DFT results

HSE06 run on Cs₅KO₂F₂ (P1) finished: calculated bandgap = 2.4 eV
HSE06 run on Pb₃I₄Br₂ (R-3m) finished: calculated bandgap = 2.9 eV
HSE06@PBE run on ordered Zn₀.₅Hg₀.₅S (P-4m2) finished: calculated bandgap = 1.6 eV
AM05+SOC run on NaIn (Fd-3m) finished: calculated bandgap = 0.0 eV
GW (G0W0 from PBE) run on ZnTe (F-43m), +1.6% biaxial strain in the (001) plane finished: calculated bandgap = 2.1 eV; vs experimental value: unstrained ZnTe (sphalerite, F-43m): band gap = 2.25 eV (at Γ)
r2SCAN+rVV10 run on Li₃NpO₅ (Cmcm) finished: calculated bandgap = 1.3 eV
HSE06@PBE run on ordered AlSb₀.₂₅As₀.₇₅ (P-43m), biaxially strained by -0.75% in the (001) plane finished: calculated bandgap = 1.3 eV
DD-r2SCANH with spin-orbit coupling run on Cs₂AlBS₄ (Fddd) finished: calculated bandgap = 5.4 eV
HSE06 run on Ga3AlS4 (P21/m) finished: calculated bandgap = 2.4 eV
r2SCAN run on Rh₂HfSn (Fm-3m) finished: calculated bandgap = 0.0 eV
r2SCAN+rVV10 run on PbSnSe₂ (R-3m) finished: calculated bandgap = 0.0 eV
r2SCAN run on CuAu-ordered Ga₀.₅Al₀.₅As, +1.6% uniaxial deformation along [001] finished: calculated bandgap = 1.4 eV
PBEsol run on Fe₂Al₂Si (I4/mmm) finished: calculated bandgap = 0.0 eV
HSE06 run on RbSbO₃ (Pm-3m) finished: calculated bandgap = 0.0 eV
GLLB-SC run on CaAl2Si2-type BaCd₂As₂, with the lattice vectors of BaMg₂As₂ finished: calculated bandgap = 0.9 eV; vs experimental value: unstrained BaCd2As2 (P-3m1): band gap = 0.73 eV (powder, photoluminescence)
HSE06 run on SbOBr (Pnma) finished: calculated bandgap = 2.6 eV
HSEsol run on PtTe₂ (P-3m1) finished: calculated bandgap = 0.0 eV; vs experimental value: PtTe2 (layered 1T, P-3m1): band gap = 0.5 eV (monolayer, scanning tunneling spectroscopy)
PBEsol run on ScAl₂N₃ (I-4m2), with the lattice vectors of GaAl₂N₃ finished: calculated bandgap = 2.3 eV
HSE06@PBE run on chalcopyrite MgSiN₂, -1% uniaxial deformation along [001] finished: calculated bandgap = 4.8 eV; vs experimental value: unstrained MgSiN2 (wurtzite-type superstructure, orthorhombic, Pna21): band gap = 5.6 eV (powder, X-ray absorption and emission spectroscopy)
r2SCAN run on AlB2-type ZrB₂, biaxially strained by -1.6% in the (11-20) plane finished: calculated bandgap = 0.0 eV
SCAN run on Rh finished: calculated bandgap = 0.0 eV; vs experimental value: band gap = 0 eV (a metal, no gap)
HSE06 run on cubic antiperovskite Na₃OCl, biaxially strained by +2% in the (001) plane finished: calculated bandgap = 3.6 eV
HSE06@PBE run on Mo4Se7Te (Cm) finished: calculated bandgap = 1.2 eV
r2SCAN run on ScNb₃Ru₄ (Im-3m) finished: calculated bandgap = 0.0 eV